Simulation summary

* BaLa8Co4 (#87): DFT-r2SCAN volume per atom 31.9 Å3/atom
* TaNi2In (#225): SOGGA volume per atom 14.1 Å3/atom
* Ga2Al2TeSe5 (#1): DFT-r2SCAN volume per atom 26.9 Å3/atom
* CsK2Mn3(P2O7)2Cl (#13): r2SCAN+U volume per atom 15.3 Å3/atom; vs lab value: volume = 15.28 Å³/atom (293 K, diffraction)
* TiNi15Ge4 (#123): DFT-r2SCAN volume per atom 11.1 Å3/atom
* Nb3W5 (#229), under biaxial strain of -2.4% in the (001) plane: PET-OMat-S (machine-learned potential) volume per atom 16.4 Å3/atom
* Ca3Mg7Ag2 (#166): DFT-r2SCAN volume per atom 25.7 Å3/atom
* NiAs-type VTe: r2SCAN+rVV10 volume per atom 22.7 Å3/atom; vs lab value: volume = 20.61 Å³/atom (diffraction)
* V2AsO6 (#7): r2SCAN+U volume per atom 9.7 Å3/atom
* Rb3Nd2TbS6 (#12): r2SCAN+rVV10 volume per atom 28.4 Å3/atom
* SrZnF6 (P-1): DFT-r2SCAN volume per atom 13.1 Å3/atom
* argyrodite-type Ag8TiS6: DFT-r2SCAN volume per atom 20.2 Å3/atom; vs lab value: volume = 19.98 Å³/atom (diffraction)
* Nb6AlIn2C3 (#8): DFT-r2SCAN volume per atom 15.4 Å3/atom
* CaAuSb (#186): DFT-PBEsol volume per atom 23.7 Å3/atom; vs lab value: CaAuSb (P63/mmc): volume = 23.85 Å³/atom (diffraction)
* Ra2ZnP2 (Ibam): r2SCAN+rVV10 volume per atom 30.2 Å3/atom
* SrTi(PO4)2 (#15): DFT-r2SCAN volume per atom 13.0 Å3/atom; vs lab value: volume = 12.90 Å³/atom (293 K, diffraction)